chalcopyrite CuAlS2 by optB86b-vdW → unit-cell parameter a 5.306 Å, lattice parameter c 10.506 Å; vs observed: a = 5.323, c = 10.44 Å (chalcopyrite, 298 K)
TiSi3TaC5 (#156), B_C defect (site 2 of 5), 1 of 20 replaced by r2SCAN → unit-cell parameter a 3.210 Å, lattice parameter c 13.22 Å, avg. dopant–NN distance (4 neighbors) 1.972 Å, relative variation of the volume per atom 1.081 %
vacancy-ordered double perovskite Rb2SeBr6, pressurized to 4 GPa by HSE06 → unit-cell parameter a 10.07 Å, crystal density 4.741 g cm⁻³, average distance from each atom to its closest neighbor 2.755 Å, minimum first-shell coordination distance d_min of Rb 3.561 Å, maximum distance from Rb to its first-shell neighbors 3.561 Å, relative volume variation -17.89 %
BaB6 (#221) by RPBE → unit-cell parameter a 4.299 Å; vs observed: a = 4.289 Å (cubic)
C6H3I3 (#19) by HSE06+D3 → unit-cell parameter a 4.519 Å, b 14.43 Å, lattice parameter c 14.67 Å, crystal density 3.165 g cm⁻³, average distance from each atom to its closest neighbor 1.409 Å, minimum first-shell coordination distance d_min of C 1.081 Å; vs observed: a = 4.329, b = 14.224, c = 14.515 Å (161 K, diffraction, on the paper's own axes)
BaAuGe (#187) by r2SCAN → unit-cell parameter a 4.467 Å, lattice parameter c 4.897 Å, crystal density 7.984 g cm⁻³, average distance from each atom to its closest neighbor 2.905 Å
KGaSnSe4 (#23) by r2SCAN+D3 → unit-cell parameter a 6.433 Å, b 8.133 Å, lattice parameter c 8.136 Å
CsSiSe3 (#2) by HSE06 → unit-cell parameter a 7.013 Å, b 7.335 Å, lattice parameter c 8.014 Å, crystal density 3.801 g cm⁻³, average distance from each atom to its closest neighbor 2.537 Å
NbS (P-3m1), Li substituting for Nb, 1 in 18 by r2SCAN → unit-cell parameter a 3.309 Å, lattice parameter c 6.590 Å, avg. dopant–NN distance (6 neighbors) 2.491 Å, relative variation of the volume per atom 0.286 %
M'-YTaO4 (#13) by PBE → unit-cell parameter a 5.147 Å, b 5.537 Å, lattice parameter c 5.335 Å, beta 96.47 °; vs observed: a = 5.109, c = 5.296 Å (powder, synchrotron X-ray diffraction, on the paper's own axes)
MnCr2SnO6 (#146) by r2SCAN → unit-cell parameter a 5.169 Å, lattice parameter c 13.82 Å
graphite (C) (P63/mmc), -1% uniaxial strain along [1-100] by r2SCAN+rVV10 → unit-cell parameter a 2.438 Å, lattice parameter c 6.668 Å, crystal density 2.311 g cm⁻³, average distance from each atom to its closest neighbor 1.406 Å, minimum first-shell coordination distance d_min of C 1.406 Å, maximum distance from C to its first-shell neighbors 1.415 Å; vs observed: unstrained C (graphite, P63/mmc): a = 2.456, c = 6.706 Å; unstrained C (hexagonal diamond (lonsdaleite, 2H), P63/mmc): density = 3.52 g/cm³ (theoretical density from lattice constants)
NiTa2Cl12 (P-1) by r2SCAN+rVV10 → unit-cell parameter a 6.016 Å, b 6.497 Å, lattice parameter c 10.59 Å, crystal density 4.011 g cm⁻³, average distance from each atom to its closest neighbor 2.336 Å, minimum first-shell coordination distance d_min of Ta 2.263 Å
HfTaNbC2 (Imm2) by r2SCAN → unit-cell parameter a 3.218 Å, b 4.351 Å, lattice parameter c 9.844 Å, crystal density 11.48 g cm⁻³, average distance from each atom to its closest neighbor 2.200 Å, minimum first-shell coordination distance d_min of Ta 2.174 Å
Fr4SeS5 (#8) by r2SCAN → unit-cell parameter a 11.46 Å, b 7.838 Å, lattice parameter c 8.342 Å, crystal density 5.017 g cm⁻³, average distance from each atom to its closest neighbor 2.723 Å, lattice parameter β (conventional cell) 90.61 °
Mg2Hg2S3Te (#47) by r2SCAN → unit-cell parameter a 3.876 Å, b 5.780 Å, lattice parameter c 7.792 Å, crystal density 6.406 g cm⁻³, average distance from each atom to its closest neighbor 2.711 Å
Al2PAs (#160) by HSE06 → unit-cell parameter a 6.823 Å, b 3.940 Å, lattice parameter c 6.826 Å, crystal density 3.069 g cm⁻³, average distance from each atom to its closest neighbor 2.392 Å, lattice parameter β (conventional cell) 109.5 °
NiO (Fm-3m), Zn substituting for Ni, 1 in 16 by r2SCAN (remark: not the ground state) → unit-cell parameter a 4.193 Å, avg. dopant–NN distance (6 neighbors) 2.116 Å, relative variation of the volume per atom 0.317 %
Hg2SO4 (#13) by HSE06 → unit-cell parameter a 6.275 Å, b 4.620 Å, lattice parameter c 8.563 Å, beta 92.84 °; vs observed: a = 6.28, b = 4.427, c = 8.367 Å (X-ray diffraction, on the paper's own axes)
MoWN4 (#187) by HSE06 → unit-cell parameter a 2.893 Å, lattice parameter c 15.45 Å, crystal density 9.957 g cm⁻³, average distance from each atom to its closest neighbor 1.623 Å, minimum first-shell coordination distance d_min of W 2.078 Å, maximum distance from W to its first-shell neighbors 2.080 Å
Ga3Al3N4P2 (#115) by r2SCAN → unit-cell parameter a 3.412 Å, lattice parameter c 13.95 Å
α-As2Te3 (C2/m) by rev-vdW-DF2 → unit-cell parameter a 14.43 Å, b 4.065 Å, lattice parameter c 9.921 Å; vs observed: a = 14.4 Å (300 K, on the paper's own axes)
Ti2Rh (#139), Ga_Rh defect, 1 of 9 replaced by r2SCAN → unit-cell parameter a 3.056 Å, lattice parameter c 9.847 Å, avg. dopant–NN distance (8 neighbors) 2.702 Å, relative variation of the volume per atom 0.834 %
orthorhombic I (#64) by HSE06 → unit-cell parameter a 8.435 Å, b 4.696 Å, lattice parameter c 9.916 Å; vs observed: a = 4.78, c = 9.77 Å (on the paper's own axes)